Calculated properties

Y$_{2}$Ru$_{2}$O$_{7}$ pyrochlore (-3% biaxial strain in (001), no Poisson relaxation) was studied in hybrid DFT (HSE06) (remark: doubtful: the run may have ended in a false, metastable or unconverged electronic or spin state), where its max. atomic spin moment m$_{s}$ equals 0.070 Bohr magnetons. Experiment gives unstrained Y2Ru2O7 (cubic pyrochlore, Fd-3m) an ordered moment of 1.36 μB (for Ru, neutron powder diffraction).
Within DFT-PBEsol, Mg$_{2}$SnGeAs$_{2}$P$_{2}$ (space group C2, #5) is found to have a formation energy from the elements of -0.27 eV per atom.
Within r²SCAN+U, Y$_{2}$ZnMnO$_{6}$ (space group P2$_{1}$/c, #14) (absolute temperature 300 K) is found to have an a-axis lattice thermal conductivity of a single 100 nm grain of 3.5 W m-1 K-1, a b-axis lattice thermal conductivity of a single 100 nm grain of 3.4 W m-1 K-1 and a c-axis κ$_{ph}$ within one 100 nm crystallite of 3.7 W m-1 K-1.
LaNiC$_{2}$ (space group Amm2, #38) was studied in DFT (r2SCAN), where its room-temperature resistivity equals 79.0 μΩ-cm.
A Li interstitial (Li$_\text{i}$) in LiAsF$_{6}$ (space group R-3, #148) (at the defect's most favorable μ limit) was studied in r²SCAN with HSE06 band edges (remark: further charges may be stable), where its formation energy (charge +1, Fermi level at VBM) equals -4.46 eV and its formation energy (charge 0, Fermi level at VBM) equals 1.96 eV.
NiSnSb (space group Pmn2$_{1}$, #31) was studied in DFT (r2SCAN), where its resistivity–mean free path product along the worst axis equals 38.8 ×10⁻¹⁶ Ω m².
RbKSiSeS$_{2}$ (space group C2/m, #12) was studied in r²SCAN+rVV10, where its hole effective mass along b equals 1.3 m_0, its hole effective mass at 22° from the c* axis equals 1.7 m_0 and its hole effective mass along [10−1] equals 5.7 m_0.
Tl2PbCu(NO2)6 (space group Fmmm) was studied in r²SCAN shifted to the HSE06 gap, where its RI (long-wavelength limit) equals 1.94, its ε$_{∞}$ equals 3.75, its index of refraction at 589 nm equals 2.04, its birefringence in the long-wavelength limit equals 0.110, its birefringence at a wavelength of 589 nm equals 0.196 and its direct-transition absorption onset at α = 1 × 10⁴ cm⁻¹ equals 2.35 eV.
Electrons in Sr2InGaS5 (space group Cmc21) was studied in r²SCAN with spin–orbit coupling, where its largest ratio of power factor to scattering time at 300 K equals 5.4 ×10¹⁰ W/(m K² s), its largest ratio of power factor to scattering time at 600 K equals 16 ×10¹⁰ W/(m K² s) and its largest ratio of power factor to scattering time at 900 K equals 28 ×10¹⁰ W/(m K² s).
YOF (space group Pnma, #62) (absolute temperature 600 K) was studied in DFT (r2SCAN), where its 50% quantile of the κ$_{L}$-weighted phonon frequency distribution equals 90 cm^-1 and its 90% quantile of the κ$_{L}$-weighted phonon frequency distribution equals 263 cm^-1.
Antimony-121 Mössbauer spectra of Sr$_{2}$LuSbO$_{6}$ (space group R-3, #148) was studied in DFT (r2SCAN), where its Sb isomer shift δ (vs. InSb) equals 8.52 mm/s, its quadrupole coupling eQV_zz at the Sb site equals -0.22 mm/s, its antimony electric field gradient (V$_{zz}$) equals 0.51 ×10²¹ V/m² and its Sb-site field-gradient asymmetry parameter equals 0.00.
Within DFT-PBEsol, Rb$_{2}$ZnAsH (space group P2$_{1}$/m, #11) (remark: doubtful) is found to have a directional harmonic mean hole mass ⟨1/m$_{h}$*⟩⁻¹ of 1.903 m_0.
Pnma Ca$_{2}$Ge (001) covered by P6$_{3}$/mmc Ta$_{2}$AlC (0001) was studied in r²SCAN+rVV10, where its minimum interfacial distance equals 2.78 Å and its dipole-induced potential shift at the interface equals 2.43 eV.
Within r²SCAN+rVV10, Zr3TeSe (space group I4mm) is found to have a net magnetization of 0.00 μ_B/atom.
Within r²SCAN+rVV10, I-42m Ag$_{2}$ZnSnS$_{4}$ (001) covered by R-3c LaAlO$_{3}$ (01-12) is found to have a minimum interfacial distance of 2.16 Å.
Within DFT (r2SCAN), GeO$_{2}$ (space group C2/c, #15) is found to have a shear elastic modulus of 27 GPa and a Young's modulus of elasticity of 63 GPa. Experiment gives GeO2 (amorphous) a Young's modulus of 43.1 GPa. Experiment gives GeO2 (rutile structure, P42/mnm) a shear modulus of 150.8 GPa (298 K, isotropic average).